Calculated properties

r2SCAN run on Pd3Hf (space group Pm-3m) finished: average linear thermal expansion coefficient at 300 K = 9.663 ppm/°C, thermodynamic Grüneisen parameter γth at 300 K = 2.282, molar heat capacity at constant pressure and 300 K = 98.20 J/(mol K), standard entropy at 298.15 K = 145.84 J/(mol K)
PBEsol+DMFT run on CoPt3Ni3 intermetallic (space group No. 44) finished: electronic heat capacity coefficient = 90.65 mJ/(mol K²)
r²SCAN+U run on MgNiSiO4 (space group No. 62) finished: vibrational contribution to the entropy at 50 K = 2.8 J/(mol K), vibrational contribution to the entropy at 100 K = 16.8 J/(mol K), vibrational contribution to the entropy at 200 K = 59.5 J/(mol K), vibrational contribution to the entropy at 298 K = 101.5 J/(mol K), vibrational contribution to the entropy at 600 K = 199.5 J/(mol K), vibrational contribution to the entropy at 1000 K = 282.1 J/(mol K)
r2SCAN run on CaNb2Ir2 intermetallic (space group No. 139) finished: energy above the convex hull = 0.0 meV per atom, crystal binding energy relative to isolated atoms = 6.39 eV per atom, DOS at the Fermi level = 0.53 per eV per atom, unrenormalised electronic heat capacity coefficient = 6.30 mJ/(mol K²), density ρ = 9.84 g/cm³, SOC-corrected formation energy = -0.553 eV per atom
r2SCAN run on Rb4LiCd3F12 (space group Im-3m) finished: energy above the convex hull = 14 meV per atom, crystal binding energy relative to isolated atoms = 3.56 eV per atom, DOS at the Fermi level = 0.28 per eV per atom, unrenormalised electronic heat capacity coefficient = 13.0 mJ/(mol K²), density ρ = 4.68 g/cm³
PBEsol run on SnO2 (tin dioxide) (space group No. 70) finished: average linear thermal expansion coefficient at 300 K = 2.628 ppm/°C, thermodynamic Grüneisen parameter γth at 300 K = 0.522, molar heat capacity at constant pressure and 300 K = 56.85 J/(mol K), standard entropy at 298.15 K = 58.14 J/(mol K) [lab value: SnO2 (P42/mnm): linear thermal expansion coefficient 3.4 10⁻⁶/K (300 K, average over axes), Grüneisen parameter 0.88, heat capacity 52.59 J/(mol K) (298.15 K, evaluated compilation), standard entropy 49 J/(mol K) (298 K)]
r2SCAN run on TaNbMo2B4 (space group Amm2) finished: energy above the convex hull = 0.0 meV per atom, crystal binding energy relative to isolated atoms = 7.00 eV per atom, DOS at the Fermi level = 0.39 per eV per atom, unrenormalised electronic heat capacity coefficient = 7.28 mJ/(mol K²), density ρ = 9.79 g/cm³, SOC-corrected formation energy = -0.701 eV per atom
r2SCAN run on anti-bixbyite beryllium nitride (Be3N2) finished: vibrational contribution to the entropy at 50 K = 0.0 J/(mol K), vibrational contribution to the entropy at 100 K = 1.5 J/(mol K), vibrational contribution to the entropy at 200 K = 13.0 J/(mol K), vibrational contribution to the entropy at 298 K = 32.0 J/(mol K), vibrational contribution to the entropy at 600 K = 91.0 J/(mol K), vibrational contribution to the entropy at 1000 K = 147.0 J/(mol K) [lab value: standard entropy 34.129 J/(mol K) (α, single crystal, 298.15 K, low-temperature calorimetry)]
r²SCAN, harmonic, at constant volume run on copper gallium tin selenide (Cu3Ga3SnSe8) (space group No. 81) finished: r2SCAN harmonic phonon heat capacity at 298 K = 356 J/(mol K)
PBEsol+DMFT run on Sc2Mn4SiGeC2 (space group No. 38), [100]–[001] shear strain: +2.25% finished: electronic heat capacity coefficient = 84.76 mJ/(mol K²)
PBEsol+DMFT run on Co2Pt2Ni3 intermetallic (space group No. 166), (11-20) slab, 3.9 Å slab finished: electronic heat capacity coefficient = 239.26 mJ/(mol K²)
r²SCAN+rVV10 run on BaSr2AsN (space group No. 123) finished: energy above the convex hull = 70 meV per atom, crystal binding energy relative to isolated atoms = 3.84 eV per atom, DOS at the Fermi level = 0.01 per eV per atom, unrenormalised electronic heat capacity coefficient = 0.10 mJ/(mol K²), density ρ = 4.79 g/cm³
r2SCAN run on palladium mercury phosphide (Pd5HgP) (space group No. 123) finished: energy above the convex hull = 0.0 meV per atom, crystal binding energy relative to isolated atoms = 3.89 eV per atom, DOS at the Fermi level = 0.35 per eV per atom, unrenormalised electronic heat capacity coefficient = 5.74 mJ/(mol K²), density ρ = 11.57 g/cm³, SOC-corrected formation energy = -0.417 eV per atom
r²SCAN+rVV10 run on non-crystalline Si-Al-B-Zn-O (cation ratio Si:Al:B:Zn = 49:22:21:8) (remark: a learned potential made the glass) finished: vibrational entropy at 300 K = 1.77 k_B per atom, zero-point energy = 104 meV per atom
self-consistent phonons (a learned potential corrected by r²SCAN+rVV10, on DFT's structure as the potential relaxed it when warm) run on zinc beryllium sulfide (Zn4BeS5) (space group No. 119), temperature: 300 finished: F_vib(300 K, SCPH, r2SCAN-corrected MLIP) = 6.3 meV per atom, lattice vibrational entropy at T = 300 K (SCPH, ML force field corrected to r2SCAN) = 264 J/(mol K), onset temperature of phonon stability (SCPH, ML potential corrected to r²SCAN) = 0.0 K, anharmonicity measure σ^A at 300 K without zero-point motion (SCPH, r2SCAN-corrected potential) = 0.22
r2SCAN run on MgAuAl intermetallic (space group No. 62) finished: energy above the convex hull = 0.0 meV per atom, crystal binding energy relative to isolated atoms = 3.43 eV per atom, DOS at the Fermi level = 0.32 per eV per atom, unrenormalised electronic heat capacity coefficient = 2.28 mJ/(mol K²), density ρ = 7.64 g/cm³, SOC-corrected formation energy = -0.553 eV per atom
PBEsol+DMFT run on Ti2Sb2TeSe (space group Imm2) finished: electronic heat capacity coefficient = 2.484 mJ/(mol K²)
r2SCAN run on MgSO4 (magnesium sulfate) (space group No. 141) finished: standard entropy at 298.15 K = 90.66 J/(mol K) [lab value: MgSO4 (orthorhombic): standard entropy 91.6 J/(mol K) (298 K)]
PBEsol+DMFT run on SrMoPO2 (space group No. 123) finished: electronic heat capacity coefficient = 4.780 mJ/(mol K²)
r2SCAN run on hafnium gallium arsenide (Hf6GaAs2) (space group No. 189) finished: energy above the convex hull = 41 meV per atom, crystal binding energy relative to isolated atoms = 5.95 eV per atom, DOS at the Fermi level = 0.23 per eV per atom, unrenormalised electronic heat capacity coefficient = 4.95 mJ/(mol K²), density ρ = 12.36 g/cm³, SOC-corrected formation energy = -0.756 eV per atom
PBEsol+DMFT run on palladium aluminum oxide (PdAlO2) (space group No. 166) finished: electronic heat capacity coefficient = 1.380 mJ/(mol K²)
r2SCAN run on CaMg4Si3 (space group P4/mmm) finished: energy above the convex hull = 23 meV per atom, crystal binding energy relative to isolated atoms = 3.15 eV per atom, DOS at the Fermi level = 0.18 per eV per atom, unrenormalised electronic heat capacity coefficient = 3.36 mJ/(mol K²), density ρ = 2.16 g/cm³
PBEsol+DMFT run on HfCoGe2Si2 (space group No. 160) finished: electronic heat capacity coefficient = 3.942 mJ/(mol K²)
PBEsol+DMFT run on IrRh2Co4Ni intermetallic (space group No. 139) finished: electronic heat capacity coefficient = 105.84 mJ/(mol K²)
PET-OMAD-S (machine-learned potential) run on ScPdSi (space group Pnma) finished: lowest zone-centre optic mode frequency (negative when imaginary) = 101.6 cm⁻¹, average linear thermal expansion coefficient at 300 K = 10.93 ppm/°C, thermodynamic Grüneisen parameter γth at 300 K = 1.815, molar heat capacity at constant pressure and 300 K = 69.24 J/(mol K), standard entropy at 298.15 K = 84.75 J/(mol K)
r2SCAN run on rubidium barium lanthanum fluoride (Rb2BaLaF8) (space group No. 119) finished: energy above the convex hull = 80 meV per atom, crystal binding energy relative to isolated atoms = 4.69 eV per atom, DOS at the Fermi level = 1.09 per eV per atom, unrenormalised electronic heat capacity coefficient = 30.8 mJ/(mol K²), density ρ = 4.16 g/cm³
r2SCAN run on Y3Pd2PtSn3 intermetallic (space group No. 189) finished: energy above the convex hull = 13 meV per atom, crystal binding energy relative to isolated atoms = 5.04 eV per atom, DOS at the Fermi level = 0.33 per eV per atom, unrenormalised electronic heat capacity coefficient = 6.93 mJ/(mol K²), density ρ = 8.76 g/cm³, SOC-corrected formation energy = -1.036 eV per atom
r2SCAN run on YCo2RuGa4 intermetallic (space group No. 166) finished: energy above the convex hull = 114 meV per atom, crystal binding energy relative to isolated atoms = 4.24 eV per atom, DOS at the Fermi level = 0.41 per eV per atom, unrenormalised electronic heat capacity coefficient = 7.76 mJ/(mol K²), density ρ = 7.86 g/cm³
r2SCAN run on Ag-alloyed Cu5Sn4 (Ag site fraction 2/15 on the Cu sublattice) finished: volume change on formation from the elements = -4.82 %, ΔfH = -0.0113 eV/atom, decomposition energy (compound minus competing phases) = 0.035 eV/atom
r2SCAN run on CaRu2O6 (space group Pnma) finished: heat capacity at constant volume (50 K) = 15.3 J/(mol K), heat capacity at constant volume (100 K) = 59.4 J/(mol K), heat capacity at constant volume (200 K) = 132.3 J/(mol K), heat capacity at constant volume (298 K) = 171.0 J/(mol K), heat capacity at constant volume (600 K) = 207.9 J/(mol K), heat capacity at constant volume (1000 K) = 217.8 J/(mol K)
PBEsol+DMFT run on Nb3VRh4 intermetallic (space group No. 139) finished: electronic heat capacity coefficient = 21.816 mJ/(mol K²)
r2SCAN run on Sc5CrRu6 (space group Immm) finished: energy above the convex hull = 26 meV per atom, crystal binding energy relative to isolated atoms = 5.56 eV per atom, DOS at the Fermi level = 0.60 per eV per atom, unrenormalised electronic heat capacity coefficient = 17.0 mJ/(mol K²), density ρ = 7.79 g/cm³